DFT results

## InAlAs2 in Pna21
HSE06 results
computed Eg^dir: 1.60 eV
volumetric mass density: 4.75 g cm⁻³
energy relative to the most stable decomposition products: 7 meV per atom

## YSe2 (yttrium diselenide) in Immm
HSE06 results
computed Eg^dir: 1.49 eV

## SrCa2SnTe4 in P2/m
GW (G0W0@r2SCAN) results
computed Eg^dir: 2.67 eV
quasiparticle weight at the valence band maximum: 0.78
QP weight at the CBM: 0.79
computed energy gap including spin-orbit interaction: 2.53 eV
computed min. direct gap (incl. SOC): 2.55 eV

## α-uranium(VI) oxide in P-3m1
HSE06 results
computed Eg^dir: 3.26 eV
experiment: UO3 (P21): band gap 2.17 eV (experimental value quoted from Idriss)

## PbTcO4I in C2/m
r2SCAN+rVV10 results
computed Eg^dir: 1.44 eV
computed energy gap including spin-orbit interaction: 1.29 eV

## Bi4SiTe7 in P-3m1
HSE06 results
computed Eg^dir: 0.97 eV

## CsKTiSe3 in C2/m
HSE06 results
computed Eg^dir: 2.07 eV
computed energy gap including spin-orbit interaction: 2.07 eV

## defect chalcopyrite mercury thiogallate, on the r2SCAN structure
LAK results
computed Eg^dir: 2.37 eV
experiment: smallest direct gap 2.84 eV

## NaPO3NH3 (monosodium phosphoramidate) in P63
GW (G0W0@r2SCAN) results
computed Eg^dir: 8.79 eV
quasiparticle weight at the valence band maximum: 0.81
QP weight at the CBM: 0.88

## La4As2O3S6 in Iba2
HSE06 results
computed Eg^dir: 2.82 eV
computed energy gap including spin-orbit interaction: 2.72 eV

## C7H19Cl2CuN3 in P-1
r2SCAN+rVV10 results
computed Eg^dir: 1.52 eV

## CsRuSe2 in C2/c
HSE06 results
computed Eg^dir: 1.25 eV

## Ag3MnCl8 in C2/m
HSE06 results
computed Eg^dir: 0.97 eV

## NaInGeSiAs4 in I-4
HSE06 results
computed Eg^dir: 0.84 eV

## Ba2Nb2O7 in Cmc21
GW (G0W0@r2SCAN) results
computed Eg^dir: 5.02 eV
quasiparticle weight at the valence band maximum: 0.75
QP weight at the CBM: 0.79
computed energy gap including spin-orbit interaction: 4.59 eV
computed min. direct gap (incl. SOC): 5.02 eV

## CoBO3 in Ama2
HSE06 results
computed Eg^dir: 2.72 eV

## SrYb2SbBr3 in P4/mmm
HSE06 results
computed Eg^dir: 1.72 eV
computed energy gap including spin-orbit interaction: 1.45 eV
computed min. direct gap (incl. SOC): 1.45 eV

## rubidium iron feldspar (RbFeSi3O8)
HSE06 results
computed Eg^dir: 4.88 eV

## K2V4O10(SeO3) in P1
r²SCAN results
computed Eg^dir: 2.67 eV

## USb2O6 in C2/m
HSE06 results
computed Eg^dir: 2.60 eV

## CuZn2AlTe4 in I-42m
r2SCANh results
computed Eg^dir: 2.25 eV
computed energy gap including spin-orbit interaction: 2.05 eV
volumetric mass density: 5.44 g cm⁻³
energy relative to the most stable decomposition products: 0 meV per atom

## BeTe in F-43m, on the r2SCAN structure
CAM-B3LYP results
computed Eg^dir: 7.26 eV
experiment: smallest direct gap 4.1 eV (298 K)

## Cs3Hg2Cl7 in I4/mmm
r2SCAN+rVV10 results
computed Eg^dir: 2.10 eV
computed energy gap including spin-orbit interaction: 0.82 eV

## LiCrGe2O6 in P21/c
HSEsol results
computed Eg^dir: 4.71 eV

## CsRb2KCl4 in P2/m
HSE06 results
computed Eg^dir: 6.25 eV
computed energy gap including spin-orbit interaction: 6.20 eV

## CsNiPdF6 in C2
HSE06 results
computed Eg^dir: 2.86 eV

## RaCuSi2O6 in I4/mmm
HSE06 results
computed Eg^dir: 4.30 eV
computed energy gap including spin-orbit interaction: 4.26 eV

## Zn3SeS2 in Cc
r²SCAN results
computed Eg^dir: 2.37 eV

## K3Ag2CeCl9 in P-3m1
HSE06 results
computed Eg^dir: 1.16 eV
computed energy gap including spin-orbit interaction: 0.96 eV
computed min. direct gap (incl. SOC): 1.02 eV

## Al2SiSe in I-42d
HSE06 results
computed Eg^dir: 1.95 eV
computed energy gap including spin-orbit interaction: 1.76 eV

## CsNpVCl6 in P312
r2SCAN+U+rVV10 results
computed Eg^dir: 1.92 eV
computed energy gap including spin-orbit interaction: 1.73 eV

## RbNbTe2 in P-6m2
r2SCAN+rVV10 results
computed Eg^dir: 0.86 eV
computed energy gap including spin-orbit interaction: 0.77 eV